{"formula": "rock-salt cadmium sulfide(111) surface", "case": "a half layer of S termination above Cd", "xc": "r2SCAN", "surface formation energy [J/m2]": 0.7}
{"formula": "SrAs", "sg": "Immm", "xc": "r2SCAN+rVV10", "energy above the convex hull [meV/atom]": 92, "cohesive energy Ec [eV atom⁻¹]": 3.71, "mass per unit volume [g/cc]": 4.18}
{"formula": "RhAlCu₂", "sg": "Pmm2", "xc": "r2SCAN+SOC", "electronic DOS in a window of about ±0.2 eV centered on the Fermi energy [states/eV per atom]": 0.393}
{"formula": "Y₆Sb₂Te₃Se", "sg": "C2/m", "xc": "r2SCAN+rVV10", "per-atom electron population of the occupied Y(4d) states": 2.1, "occupied Y 4d band center relative to the Fermi level [eV]": -3.38, "per-atom electron population of the occupied Sb(5s) states": 1.5, "occupied Sb 5s band center relative to the Fermi level [eV]": -10.12, "per-atom electron population of the occupied Sb(5p) states": 3.9, "occupied Sb 5p band center relative to the Fermi level [eV]": -3.17}
{"formula": "CaLa₃Ru", "sg": "Pmmm", "xc": "r2SCAN", "modulus of the ruthenium nuclear quadrupole coupling e²Qq/h [MHz]": 7.36, "max. NQR freq. (Ru) [MHz]": 2.02}
{"formula": "ReRuIr₄", "sg": "P2/m", "xc": "PET-OMat-S (machine-learned potential)", "formation energy from the elements [eV atom⁻¹]": -0.1}
{"formula": "Sr2MgMoO6", "sg": "Fm-3m", "case": "no spin", "xc": "r2SCAN", "average volume per atom [Å³ per atom]": 12, "experimental value": "Sr2MgMoO6 (P-1): volume 12.29 Å³/atom (diffraction)"}
{"formula": "LiTl2PaSe4", "sg": "P2/m", "xc": "r2SCAN+rVV10", "electron effective mass me* at 5° to [101] [mₑ]": 2.1, "me* along b [mₑ]": 4.4, "electron effective mass me* at 15° to [101̄] [mₑ]": 10}
{"formula": "Hf4Co", "sg": "I4/m", "xc": "r2SCAN+SOC", "Hf orbital magnetic moment (spin quantization axis along c) [μB]": -0.004, "Co orbital magnetic moment (spin quantization axis along c) [μB]": 0.073}
{"formula": "MnH2Se2O8", "sg": "P21/c", "xc": "r2SCAN+U", "average volume per atom [Å³ per atom]": 13, "experimental value": "volume 12.77 Å³/atom (diffraction)"}
{"formula": "D03 Cu₃Al", "case": "dilute Mg solute", "xc": "r2SCAN", "remark": "it replaces Al", "solution energy referenced to the solute chemical potential at saturation [eV]": 0.35, "volume difference relative to the pure host [Å³ per solute atom]": 3.2}
{"formula": "Mo₄ZnGaC₂", "sg": "P6̄m2", "xc": "r2SCAN", "ħω_p [eV]": 4.55, "vF,rms [×10⁵ m/s]": 4.80, "figure of merit ρ0λ [×10⁻¹⁶ Ω m²]": 11.9, "ħω_p,min [eV]": 2.33, "maximum plasma energy ħω_p [eV]": 5.33, "ρλ product along the best axis [×10⁻¹⁶ Ω m²]": 8.95}
{"formula": "ScTaO₄ (scandium tantalate)", "sg": "C2/c", "xc": "r2SCAN", "elastic tensor component C46 [GPa]": -9.4}
{"formula": "Ti₂InN MAX phase", "xc": "r2SCAN", "ωp [eV]": 3.4, "RMS Fermi speed [×10⁶ m/s]": 0.34, "ω_log [meV]": 28, "α²F(ω)/ω-weighted RMS phonon energy [meV]": 35, "λ⟨(ħω)²⟩ [meV²]": 540, "energy below which phonons contribute 50% of the EPC constant λ [meV]": 29}
{"formula": "CuNb₁₃O₃₃", "sg": "C2/m", "case": "Cl_O, Wyckoff position 4i (0.2, 0, 0.53)", "xc": "HSE06", "remark": "By its imaginary polar vibration the perfect crystal would distort at 0 K, and these numbers are for the undistorted form", "ε(+1/0) − Ev [eV]": 1.97, "Ec − ε(+1/0) [eV]": 0.00}
{"formula": "Sc₄Zr₂Sn₃N₃", "sg": "C2/c", "xc": "r2SCAN", "density of states at the Fermi level [per eV per atom]": 0.32}